Simulation summary

## Ca-Y-In compound Ca4YIn5 [P4/mmm, tetragonal], (100) facet, terminated by In (out of 5 In), with Ca4Y beneath
r2SCAN meta-GGA results
vacuum work function: 3.34 eV

## ytterbium iron germanide YbFe2Ge2 [I4/mmm, tetragonal], spin-restricted
r2SCAN meta-GGA results
remark: doubtful
crystallographic density Dx: 9.064 g/cm3
average nearest-neighbor distance ⟨dNN⟩: 2.467 Å

## gallium iridium sulfide GaIrS [Pmn2_1, orthorhombic]
r2SCAN meta-GGA results
electron occupation of the 4s subshell per gallium atom: 1.2
occupied Ga 4s band center relative to the valence band maximum: -5.86 eV
electron occupation of the 4p subshell per gallium atom: 1.9
occupied Ga 4p band center relative to the valence band maximum: -3.44 eV
electron occupation of the 5d subshell per iridium atom: 7.8
occupied Ir 5d band center relative to the valence band maximum: -2.90 eV

## Pb2SeS [C2/m, monoclinic]
r²SCANh+SOC results
calculated Eg^dir: 0.451 eV
expt.: PbS0.5Se0.5 (alloy, Fm-3m): band gap 0.33 eV (300 K)